With r2SCAN+rVV10, we obtain for GaTe (R-3m, no. 166) a modulus of rigidity of 17.4 GPa, an elastic modulus of 42.7 GPa, a negative ratio of transverse to axial strain of 0.23, a D_calc of 5.39 g/cc, a modulus of hydrostatic compression of 23.2 GPa and a universal anisotropy index A^U of 1.7. In the lab, GaTe (C2/m) shows a bulk modulus of 30 GPa (lattice constants under pressure). In the lab, GaTe (monoclinic, C2/m) shows a density of 5.44 g/cm³.

Calculations on URhSi (Pnma) with DFT-r2SCAN yield a modulus of rigidity of 61.9 GPa, an elastic modulus of 160 GPa, a negative ratio of transverse to axial strain of 0.29, a D_calc of 11.3 g/cc, a modulus of hydrostatic compression of 126 GPa and a universal anisotropy index A^U of 0.42.

With DFT-r2SCAN, we obtain for BaCeTiN3 (P21/c) a modulus of rigidity of 41 GPa and an elastic modulus of 106 GPa.

With DFT-r2SCAN, we obtain for Mn7Al12 (P-1, no. 2) a modulus of rigidity of 78.1 GPa, an elastic modulus of 184 GPa, a negative ratio of transverse to axial strain of 0.18, a D_calc of 4.26 g/cc, a modulus of hydrostatic compression of 95.7 GPa and a universal anisotropy index A^U of 0.11.